Simulation summary

Ga2 Sc1 in Cmcm was studied in GAM (remark: doubtful: it relaxed to a cell whose proportions differ from the given one's by over 8%), where its volume equals 18.3 Å³/atom. As measured, Ga2 Sc1 (Imma) has a volume of 18.06 Å³/atom (diffraction).
Within r2SCAN+rVV10, Ge1 Pd1 Se3 in C2/m (at 300 K) is found to have a median free path (heat carriers) of 37 nm, a median speed (heat carriers) of 2.0 km/s and a median lifetime (heat carriers) of 16 ps.
cyclohexaselenium (Se) (at 2 GPa) was studied in vdW-DF3-opt2, where its calculated smallest direct gap equals 0.798 eV. Experimentally, Se (P3221) at ambient pressure has a smallest direct gap of 1.95 eV (at an unstated temperature).
As4 Ga2 Sr3 in C2/m was studied in r2SCAN+rVV10 (remark: elastically unstable), where its elastic constant (C11) equals 68.2 GPa, its elastic constant (C12) equals 29.3 GPa, its elastic constant (C13) equals 20.2 GPa, its elastic constant (C22) equals 95.5 GPa, its elastic constant (C23) equals 11.4 GPa and its elastic constant (C33) equals 82.3 GPa.
Bi2 Cs1 K2 Rb3 in P3m1 was studied in r2SCAN+rVV10, where its distance to the next valence band equals 0.00 eV.
C3 Mn2 Zr2 in C2/m was studied in DFT (r2SCAN), where its electrons per atom (filled shells, Zr 4d) equals 2.9, its electrons per atom (filled shells, Mn 3d) equals 5.6, its band centre from the Fermi level (filled shells, Mn 3d) equals -2.91 eV, its electrons per atom (filled shells, C 2p) equals 3.4 and its band centre from the Fermi level (filled shells, C 2p) equals -3.62 eV.
Within DFT (r2SCAN), Ba2 O6 Pd1 Pt1 in P-3m1 is found to have a mean Bader charge (Ba) of 1.65 e, a mean Bader charge (Pd) of 1.35 e, a mean Bader charge (Pt) of 1.45 e and a mean Bader charge (O) of -1.02 e.
Within r2SCAN+rVV10, Al1 In1 O3 in P63/mmc is found to have a density of 5.84 g/cm³, an energy above competing phases of 31 meV/atom and a cohesive energy of 5.60 eV/atom.
Ag2 Au5 Ba4 in P2/m was studied in DFT (r2SCAN), where its colour CIELAB (L*) equals 73, its colour CIELAB (a*) equals -2, its colour CIELAB (b*) equals 5 and its colour CIELAB (C*) equals 5.
A substitutional Al impurity at the Ti site in h-BaTiO3 (site 2a at 0 0 0) was studied in r2SCAN with HSE06 band edges (remark: The perfect crystal gains by a distortion that a defect or a carrier set off in another calculation, so it is probably unstable at 0 K, and these numbers are for the undistorted form), where its unpaired electrons (charge 0) equals 1 and its unpaired electrons (charge -1) equals 0.00.
SnS on BiTeBr was studied in r2SCAN+rVV10 (remark: unreliable, as it has next to no gap), where its binding energy equals 13.0 meV/Å², its spacing equals 3.35 Å and its interface dipole equals -0.142 eV.
thiourea (CH4N2S) in Pnma was studied in r2SCAN+D4, where its volume equals 10.6 Å³/atom. In experiments on it, the volume is 11.27 Å³/atom (diffraction).